CoAl5 (Pmmm) by PBEsol (remark: without LO-TO splitting) → maximum zone-center phonon frequency (no LO-TO splitting) 421 cm-1
rocksalt lithium chloride by PET-OMat, harmonic, on a structure that the potential relaxed and DFT didn't (remark: without LO-TO splitting) → maximum zone-center phonon frequency (no LO-TO splitting) 170 cm-1; vs measured: LiCl (Fm-3m): highest zone-centre phonon = 201 cm⁻¹ (film, far-infrared transmission)
GaAlSb2 (No. 122) by PBEsol (remark: without LO-TO splitting) → maximum zone-center phonon frequency (no LO-TO splitting) 314 cm-1
K4H3F (I4/mmm) by r²SCAN (remark: without LO-TO splitting) → maximum zone-center phonon frequency (no LO-TO splitting) 655 cm-1
In3AlPAs3 (No. 160), +3% uniaxial strain along [1-100], other dimensions held by r²SCAN (remark: without LO-TO splitting) → maximum zone-center phonon frequency (no LO-TO splitting) 355 cm-1
PbZn3Se2Te2 (No. 25) by PBEsol (remark: without LO-TO splitting) → maximum zone-center phonon frequency (no LO-TO splitting) 202 cm-1
LiScIrAs (No. 216) by MACE-MPA-0 (machine-learned potential) (remark: without LO-TO splitting) → maximum zone-center phonon frequency (no LO-TO splitting) 332 cm-1
KI2 (No. 166) by r²SCAN (remark: without LO-TO splitting) → maximum zone-center phonon frequency (no LO-TO splitting) 158 cm-1
LaIr2Al2B (No. 123) by PBEsol (remark: without LO-TO splitting) → maximum zone-center phonon frequency (no LO-TO splitting) 622 cm-1
ZrSe5 (Cmcm) by r2SCAN+rVV10 (remark: has imaginary modes; without LO-TO splitting) → maximum zone-center phonon frequency (no LO-TO splitting) 307 cm-1
Ti3Mo2Pt (P4/mmm), at 2 GPa by EAM (force field) (remark: without LO-TO splitting) → maximum zone-center phonon frequency (no LO-TO splitting) 253 cm-1
Ir2CoNi (C2/m), +0.75% uniaxial strain along [100] by MACE-MPA-0 (machine-learned potential) (remark: without LO-TO splitting) → maximum zone-center phonon frequency (no LO-TO splitting) 221 cm-1
NaNbS3 (No. 148) by SOGGA11 (remark: without LO-TO splitting) → maximum zone-center phonon frequency (no LO-TO splitting) 386 cm-1
Cs2K2Cd4AsP3 (No. 8), at 0.5 GPa by CHGNet 0.3.0 (machine-learned potential) (remark: without LO-TO splitting) → maximum zone-center phonon frequency (no LO-TO splitting) 227 cm-1
CuAgSb2O4 (No. 1) by MACE-MPA-0 (machine-learned potential) (remark: without LO-TO splitting) → maximum zone-center phonon frequency (no LO-TO splitting) 549 cm-1
Na3IF2 (No. 164) by SOGGA11 (remark: without LO-TO splitting) → maximum zone-center phonon frequency (no LO-TO splitting) 277 cm-1